Zr4AlGe (space group P4/mcc) was studied in DFT (r2SCAN), where its reflectivity (450 nm) equals 49 %, its reflectivity (550 nm) equals 53 %, its reflectivity (633 nm) equals 50 % and its reflectivity (650 nm) equals 50 %. Within DFT (r2SCAN), CoPdRhS4 (space group Imma) is found to have an interband imaginary permittivity ε″ at 0.5 eV of 40, an interband imaginary permittivity ε″ at 0.75 eV of 20, an interband imaginary permittivity ε″ at 1 eV of 8.4, an interband imaginary permittivity ε″ at 1.25 eV of 8.6, an interband imaginary permittivity ε″ at 1.5 eV of 12 and an interband imaginary permittivity ε″ at 2 eV of 15. Within r²SCAN+rVV10, Rb2Mg3Cl8 (space group C2/m) is found to have a splitting of the top two valence bands of 0.01 eV. Within hybrid DFT (HSE06), Be6Mn8Si6O24SeS (space group P23) (remark: not the ground state) is found to have a calculated bandgap energy of 3.98 eV. As measured, CoF2 (P42/mnm) has a refractive index of 1.524 (at 589 nm, middle principal value). As measured, CoF2 (rutile, P42/mnm) has an electronic permittivity of 2.25 (single crystal, in the basal plane, 300 K, infrared reflectivity). fluorite-type CoF2 was studied in r²SCAN+U and HSE06, where its high-frequency dielectric constant ε∞ equals 2.62, its ionic contribution to the dielectric constant equals 5.64, its refr. index equals 1.62, its optical birefringence equals 0.000, its sub-gap reflectivity R equals 0.056 and its electronic polarisability equals 2.59 Å³ per formula unit. Hf2NiRh (space group P21/m) was studied in DFT (r2SCAN), where its unscreened intraband plasma energy equals 3.84 eV, its minimum unscreened ħω_p over polarizations equals 3.36 eV, its lowest plasmon energy ħω_pl equals 15.06 eV, its quasi-static Q_LSPR (−ε1/ε2) at 633 nm equals 0.07, its total solar absorptance of an opaque surface equals 41 % and its T_lum (film thickness 10 nm) equals 23 %. Within hybrid DFT (HSE06), Pt2Zn4GaSi (space group P-6) (remark: doubtful: it includes the strain energy of another functional's geometry) is found to have an enthalpy of formation of -0.51 eV atom⁻¹. ZrNiAs (space group P6_3/mmc) was studied in DFT (r2SCAN), where its Zr 4d contribution to N(EF) in states per eV per Zr atom equals 1.14, its Ni 3d contribution to N(EF) in states per eV per Ni atom equals 0.69, its As 4s contribution to N(EF) in states per eV per As atom equals 0.011 and its As 4p contribution to N(EF) in states per eV per As atom equals 0.089. Within SevenNet-0 (machine-learned potential), the (10-10) facet of La3Pd2NiSn3 (space group P-62m) (13.1 Å film) is found to have a specific surface energy of 0.85 J/m². Within hybrid DFT (HSE06), a pair made of substitutional antimony on the tin site and substitutional antimony on the tin site (SbSn–SbSn) in tetragonal rutile SnO2 (remark: shallow levels aren't counted) is found to have an only stable defect charge of 2 e. Within DFT (r2SCAN), LiAlC (space group F-43m) (carriers: holes, per-atom: 0.1) is found to have a superconducting Tc at 0.1 holes/atom (r2SCAN) of 0.0 K, a Tc (anisotropic, r2SCAN, 0.1 holes/atom) of 0.0 K, a r2SCAN electron-phonon coupling constant λ at a doping of 0.1 holes per atom of 0.25 and an ω_log (r2SCAN, 0.1 holes/atom) of 50.4 meV. Within r²SCANh, Bi7Cd16ScSb8O48 (space group R3) is found to have an enthalpy of formation of -1.46 eV atom⁻¹. Ga18Al17Ge2As35 (space group P1) was studied in DFT (r2SCAN), where its incompressibility equals 74 GPa. V3CrGa2C2 (space group P3m1) was studied in DFT (r2SCAN), where its ρλ figure of merit along the worst transport axis equals 55.6 ×10⁻¹⁶ Ω m². Within DFT (r2SCAN), the (101) facet of Sr3Ti2O5F4 (space group I4/mmm) (F-terminated, with Sr beneath, from the bulk band edges) is found to have a valence band maximum below the vacuum level of 5.29 eV. Experimentally, Ba2YGaTe5 (Cmc21) has a band gap of 1.08 eV (powder, diffuse reflectance). Within G0W0 from r²SCAN, Ba2YGaTe5 (space group Cmc2_1) (start: r²SCAN) is found to have a minimum direct G0W0 band gap (r2SCAN starting point) of 1.48 eV and a difference between the direct and fundamental band gaps (G0W0 from r2SCAN) of 0.00 eV. Sc6Fe2Zn (space group Immm) was studied in DFT (r2SCAN), where its ρλ figure of merit along the worst transport axis equals 43.3 ×10⁻¹⁶ Ω m² and its transport spin polarization Pt equals 18 %. In the lab, Be4B (P4/nmm) shows a bulk modulus of 123 GPa (298 K, adiabatic). Be4B (space group P4/nmm) was studied in RPBE, where its incompressibility equals 134 GPa. Sb2S (space group P-3m1) was studied in r²SCAN+rVV10 (remark: metallic, and in good metals electrons carry most of the heat), where its K/μ equals 1.69, its vl equals 3.41 km/s, its vt equals 1.96 km/s, its Debye sound velocity vD equals 2.18 km/s, its Debye temperature equals 215 K and its κL,min equals 0.45 W/m-K. Ca2ZnSbAs (space group P21/m) was studied in r²SCAN+rVV10, where its phonon free energy at 50 K equals 25 meV atom⁻¹, its phonon free energy at 100 K equals 20 meV atom⁻¹, its phonon free energy at 200 K equals -3 meV atom⁻¹, its phonon free energy at 298 K equals -38 meV atom⁻¹, its phonon free energy at 600 K equals -187 meV atom⁻¹ and its phonon free energy at 1000 K equals -444 meV atom⁻¹. Within DFT (r2SCAN), Cs2KRbCa4Sb4 (space group I4mm) (-1.5% uniaxial strain along [100]) (remark: without LO-TO splitting) is found to have an ω_max(Γ) of 229 cm-1. Within DFT (r2SCAN), Mg10Ag3Au3 (space group P-62m) is found to have an unscreened intraband plasma energy of 5.18 eV, a minimum unscreened ħω_p over polarizations of 4.74 eV, a lowest plasmon energy ħω_pl of 9.31 eV, a quasi-static Q_LSPR (−ε1/ε2) at 633 nm of 1.8, a total solar absorptance of an opaque surface of 16 % and a T_lum (film thickness 10 nm) of 26 %. Within DFT (r2SCAN), BaCa2PSb (space group P4mm) is found to have an average high-frequency dielectric constant of 6.195 and a zero-frequency electronic refractive index (directional average) of 2.489. Within DFT (r2SCAN), LaBiO3 (space group R3c) is found to have a calculated density of 7.68 g/cc, an energy relative to competing phases of 83 meV atom⁻¹ and a cohesion energy of 5.40 eV atom⁻¹. Within r²SCAN+rVV10, the rock-salt NbN (100)/cubic GaN (100) interface is found to have a closest atomic contact across the interface of 1.81 Å and an interfacial dipole of -4.49 eV. Within DFT (r2SCAN), TiW2Si6 (space group C222) is found to have a Vzz(Ti) of -2.82 ×10²¹ V/m², a η of the EFG at Ti of 0.05, a size of the Ti NMR quadrupolar coupling CQ of 16.8 MHz, a highest nuclear quadrupole resonance frequency of titanium of 3.61 MHz, a Vzz(W) of -7.62 ×10²¹ V/m² and a η of the EFG at W of 0.57. Ba2MgAu4Ga3 (space group P-4m2) was studied in DFT (r2SCAN), where its lightness (L*) equals 84, its redness (a*) equals -2, its b* value equals 2 and its CIELAB chroma C* equals 3. The 193Ir Mössbauer effect in NiIrPt (space group P4/nmm) was studied in DFT (r2SCAN), where its isomeric shift of iridium referred to Ir metal equals 0.30 mm/s. Ge6SiO8 (space group F-43m) was studied in DFT (PBEsol), where its ε(0) equals 12.3. SrCu2OSe (space group Cmcm) was studied in DFT (r2SCAN), where its enthalpy of formation equals -1.24 eV atom⁻¹. ScIn2AlN4 (space group R-3m) was studied in DFT-LDA, where its direction-averaged hole mass mh (harmonic mean) equals 0.580 m0. Cs4Ba3SrAs2Sb2 (space group Fmm2) was studied in hybrid DFT (HSE06), where its calculated bandgap energy equals 1.47 eV.